When MgRu2O8 (P1) is calculated with r²SCAN+rVV10, the density ρ is 3.29 g/cm3, the energy above the convex hull of competing phases is 245 meV atom⁻¹ and the cohesive energy is 4.51 eV/atom.

When EuHgSn (#186) is calculated with r²SCAN, the bare plasma frequency ω$_{pl}$ is 1.55 eV, the rms band velocity at the Fermi level is 4.36 ×10⁵ m/s, the resistivity–mean free path product (ρλ) is 96.3 ×10⁻¹⁶ Ω m², the minimum plasma energy ħω_p is 1.12 eV, the ω$_{p}$,max is 1.72 eV and the resistivity–mean free path product along the best axis is 79.7 ×10⁻¹⁶ Ω m².

We ran r²SCAN+rVV10 shifted to the HSE06 gap on C$_{14}$H$_{10}$FNO$_{2}$ (#4) and found that its lowest photon energy with direct absorption coefficient α$_{dir}$ ≥ 1 μm⁻¹ is 3.82 eV, its calculated absorption threshold measured from the band-gap energy is 0.34 eV, its lowest photon energy with direct absorption coefficient α$_{dir}$ ≥ 10 μm⁻¹ is 3.83 eV, its direct absorption coefficient at 589 nm is 0.00 per μm and its photovoltaic efficiency limit of a 0.5 μm film from direct optical transitions is 0.2 %.

We ran r²SCAN+rVV10 with HSE06 band edges on Co(0001)/PbWO$_{4}$(101) and found that its n-type Schottky barrier height is 1.92 eV.

We ran r²SCAN on Ba$_{4}$IrAg (#15) and found that its 11 component of the elastic stiffness tensor in Voigt notation is 31.2 GPa, its 12 component of the elastic stiffness tensor in Voigt notation is 8.8 GPa, its 13 component of the elastic stiffness tensor in Voigt notation is 17.1 GPa, its 22 component of the elastic stiffness tensor in Voigt notation is 24.0 GPa, its 23 component of the elastic stiffness tensor in Voigt notation is 2.3 GPa and its 33 component of the elastic stiffness tensor in Voigt notation is 27.8 GPa.

We ran r²SCAN on LTO La$_{2}$CuO$_{4}$ and found that its volume per atom is 14 Å³ per atom. Experiment gives it a volume of 13.63 Å³/atom (diffraction).

When Nb(110)/PtCoO$_{2}$(01−12) is calculated with r²SCAN+rVV10, the interfacial separation is 1.63 Å.

We ran r²SCAN with HSE06 band edges on a Si vacancy defect ($\mathrm{Vac_{Si}}$) in BaCa$_{2}$MgSi$_{2}$O$_{8}$ (#147) and found that its zero-phonon line (ZPL) for hole capture at q = -4 is 3.50 eV, its reorganisation energy λ for hole capture by a centre of charge -4 is 1.08 eV, its average phonon energy ⟨ħω⟩ for hole trapping at a defect of charge -4 is 45 meV, its lower limit of the Huang-Rhys parameter for hole capture at q = -4 is 24.0, its classical hole capture barrier from the configuration coordinate diagram (initial charge -4) is 1.35 eV and its peak photon energy emitted if hole capture by the -4 charge state is radiative is 2.41 eV.